According to lab measurements, Bi (R-3m, hexagonal axes, 6 atoms per cell, 4 K, diffraction) has a conventional cell volume of 209.9 Å³. In the laboratory, CaTi4Cu3O12 (Im-3, Z = 2, diffraction) shows a conventional cell volume of 403.7 Å³.